ZnO, under biaxial strain of +1.6% in the (0001) plane, other dimensions fixed
functional: Tersoff (force field)
energy relative to the unstrained cell: 5.991 meV/atom
mean in-plane stress, positive in tension: 4.929 GPa

W₂O₃F₆ in C2
functional: r²SCAN+U+rVV10
density: 6.26 g/cm³
energy above competing phases: 4 meV/atom

Al₃ZrC₃ in P6₃/mmc
functional: r²SCAN+rVV10
net moment: 0.0 μB/atom

GaCo₄Fe₃ in R3̄m
functional: DFT-r2SCAN
energy of formation: -0.2 eV/atom

MnHgCs₂Cl₆ in R3̄m
functional: DFT-r2SCAN
largest atomic moment: 4.39 μB
magnetisation: 0.00 T
lead of parallel spins over the best other order: -19 meV per magnetic atom

Na₃PSe₄ in P4̄2₁c, gap: G0W0, wavelength: 365, thickness: 500
functional: DFT-r2SCAN
theoretical Kane energy of the transition across the least direct gap: 0.00 eV

TiSiO₄ in F4̄3m
functional: LAK
remark: doubtful
hole mass (harmonic mean over directions): 1.653 m_e

BiGeTe in P4/nmm
functional: DFT-r2SCAN
volume: 30 Å³/atom

fluorite-type Sn₂Pt, under biaxial strain of -2.4% in the (001) plane
functional: DFT (LDA)
lowest optical phonon at the zone centre (negative if imaginary): 137.3 cm⁻¹

FeLuLa₂O₆ in Cmc2₁
functional: DFT-r2SCAN
remark: the magnetic order is undecided
largest atomic moment: 3.59 μB
magnetisation: 0.40 T
lead of parallel spins over the best other order: 0.0 meV per magnetic atom

Heusler InMnCu₂
functional: DFT-r2SCAN
shear modulus: 37 GPa
Young's modulus: 101 GPa

CdCs₂I₄ in P2₁/m
functional: DFT-PBE
volume: 54 Å³/atom
experiment: volume 48.66 Å³/atom (295 K, diffraction)

Ga₃Nb in I4/mmm
functional: DFT-PBE
volume: 16 Å³/atom
experiment: volume 15.65 Å³/atom (293 K, diffraction)

Pb(BF4)F in P-421m
functional: DFT-HSE06
theoretical band gap: 6.5 eV

cubic Al₃Zr
functional: DFT-PBEsol
bulk modulus: 109 GPa

AlB2-type MgB2 in P6/mmm
functional: PET-OMAD-S (machine-learned potential)
elastic constant C44: 67.90 GPa
Poisson's ratio (Hill average): 0.185
longitudinal speed of sound in a polycrystal: 10.84 km/s
transverse speed of sound in a polycrystal: 6.740 km/s
elastic Debye temperature: 1045 K
experiment: Poisson's ratio 0.183 (ceramic, resonant ultrasound spectroscopy), Debye temperature 750 K (AlB2 type, calorimetric, specific heat)

FeV₂Si₂ in P4/mbm
functional: DFT-r2SCAN
theoretical band gap: 0.0 eV

Au₂SrGeS₄ in I222
functional: r²SCAN+rVV10
energy of formation: -0.8 eV/atom

NiAs-type SnIr, under biaxial strain of +1.6% in the (0001) plane, other dimensions fixed
functional: DFT-r2SCAN
density of states within about 0.2 eV of the Fermi level: 0.395 states/eV per atom
mean Fermi velocity: 7.980 10⁵ m/s
Drude plasma energy (mean over directions): 6.284 eV
Drude plasma energy (in the basal plane): 6.781 eV
Drude plasma energy (along c): 5.146 eV
resistivity times mean free path, ρλ (mean over directions): 11.28 10⁻¹⁶ Ω m²

Co₄Mn₂SbAs in R3̄m
functional: DFT-r2SCAN
net moment: 1.5 μB/atom

Ga₃RuY₂ in R3̄m
functional: DFT-r2SCAN
density: 7.29 g/cm³
energy above competing phases: 67 meV/atom
cohesive energy: 4.49 eV/atom
states at Fermi level: 0.60 per eV per atom

GaNiCe in P6̄2m
functional: DFT-r2SCAN
density: 8.29 g/cm³
energy above competing phases: -62 meV/atom
cohesive energy: 4.42 eV/atom
states at Fermi level: 0.64 per eV per atom

SnNaF₃ in R3̄
functional: DFT-r2SCAN
shear modulus: 6.8 GPa
Young's modulus: 16 GPa

H₃F₆N in R3
functional: the Bethe-Salpeter equation for an X-ray absorption spectrum (on r²SCAN's bands)
cross-section at the first peak of the N K edge by the Bethe-Salpeter equation: 25.625 Mb